r2SCAN predicts that orthorhombic Y3Ge5 has a net magnetic moment of 0.0 μB/atom. r2SCAN predicts that orthorhombic Ta3C2 [Immm] has a formation energy of -0.7 eV/atom. PET-OMat-S (machine-learned potential) gives ZrPd8 [I4/mmm] a volume of 16 Å³/atom. r2SCAN predicts that orthorhombic NiPt4Ga [Cmmm] has a net magnetic moment of 0.2 μB/atom. r2SCAN gives Na4Cu(P3O9)2·4H2O [P-1] an electron density of states mass of 18 m_e, an effective density of conduction states at 300 K of 1.9e+21 per cm³, a distance to the next conduction band of its spin of 3.02 eV, a distance to the conduction bottom of the other spin of 3.01 eV, a hole density of states mass of 13 m_e and an effective density of valence states at 300 K of 1.2e+21 per cm³. r2SCAN+rVV10 predicts that BaTe(100) covered by MnF2(100) has a work of separation of 0.81 J/m², a shortest distance across of 2.51 Å and an interface dipole of 1.42 eV. r2SCAN+rVV10 gives monoclinic CsAsS2 [C2/c] a nearest neighbours (As–S) of 2.24 Å and a nearest neighbours (Cs–S) of 3.49 Å. r2SCAN predicts that tetragonal Th3Ni2B2C3 [I4/mmm] has a field gradient Vzz (Ni) of 4.19 ×10²¹ V/m², a field gradient's asymmetry (Ni) of 0.00, a quadrupole coupling size (Ni) of 16.4 MHz, a highest NQR line (Ni) of 8.20 MHz, a field gradient Vzz (B) of -1.39 ×10²¹ V/m² and a field gradient's asymmetry (B) of 0.00. r2SCAN gives orthorhombic ErNiGe [Pnma] an interband ε2 (3 eV) of 12 and an interband ε2 (5 eV) of 9.2. PBEsol predicts that monoclinic PdNiSi2 [Cm] (remark: without LO-TO splitting) has a highest zone-center phonon frequency of 371 cm-1. r2SCAN predicts that a neutral He interstitial in TlSe-type InGaSe2 [I4/mcm] (32-atom cell) has a largest shift of a host atom of 0.331 Å. r2SCAN shifted to the HSE06 gap predicts that triclinic Rb4BeO3 [P-1] has a refractive index at long wavelengths of 1.71, an electronic permittivity of 2.92, a refractive index at 589 nm of 1.75, a birefringence at long wavelengths of 0.032, a birefringence at 589 nm of 0.042 and a Abbe number of 25. HSE06 gives monoclinic C11H15NO2 [P21] a calculated least direct gap of 4.21 eV and a calculated band gap with spin-orbit coupling of 4.21 eV. r2SCAN+rVV10 predicts that a-Ge30Se70 (at.%) (remark: a learned potential made the glass) has a density of 4.052 g/cm³, a Young's modulus of 14.061 GPa, a mean coordination of 2.607, a mean bond length of 2.377 Å and a formation energy of -0.183 eV/atom. r2SCAN predicts that a (001)-oriented surface of monoclinic YbCuW2O8 [P2/c] (outermost layer half a plane of YbCu, subsurface O) has a work function of 3.3 eV. HSE06 predicts that Zn3GaN4 [P-43m] has a longitudinal speed of sound in a polycrystal of 5.869 km/s, a transverse speed of sound in a polycrystal of 2.520 km/s and an elastic Debye temperature of 372.5 K. r2SCAN+rVV10 gives V2O5 [Pnma] a volume of 12 Å³/atom. In the lab, V2O5 (Pmmn) shows a volume of 12.80 Å³/atom (292 K, diffraction). r2SCAN+rVV10 predicts that monoclinic ordered Ba3PtBr1.5Cl0.5 [C2/m] has a volume of 36 Å³/atom. r2SCAN predicts that Y5ZnSe4 [I4/m] has a plasma frequency of 2.52 eV, a rms Fermi velocity of 4.38 ×10⁵ m/s, a resistivity times mean free path of 36.7 ×10⁻¹⁶ Ω m², a lowest plasma frequency of 2.44 eV, a highest plasma frequency of 2.68 eV and a resistivity times mean free path along best axis of 31.2 ×10⁻¹⁶ Ω m². LDA gives hexagonal TaAs2 [P6422] a lowest optical phonon at the zone centre (negative if imaginary) of 61.41 cm⁻¹. r2SCAN + SOC gives FeCo6 [C2/m] a spin magnetisation of 2.15 T. r2SCAN predicts that rhombohedral Si13C12N [R3] has a density of 3.27 g/cm³, an energy above competing phases of 48 meV/atom, a cohesive energy of 6.35 eV/atom and a states at Fermi level of 0.06 per eV per atom. DD-RSH-CAM gives O vacancy in ilmenite-type ZnTiO3 [R-3] (remark: further charges may be stable) a transition level above valence band (+2/0) of 4.20 eV, a transition level below conduction band (+2/0) of 1.86 eV and a transition level above valence band (0/-1) of 4.37 eV. r2SCAN gives hexagonal TiMn2GaC2 [P63/mmc] a unscreened plasma energy of free electrons of 3.06 eV, a least unscreened plasma energy over polarisations of 1.24 eV, a lowest plasmon of 13.11 eV, a sunlight absorbed by an opaque piece of 46 %, a daylight through a 10 nm film of 19 % and a width of hyperbolic range of 0.00 eV.